Phosphorus (P)
First ionization potential: 10.49 eV

Sulfur (S)
First ionization potential: 10.36 eV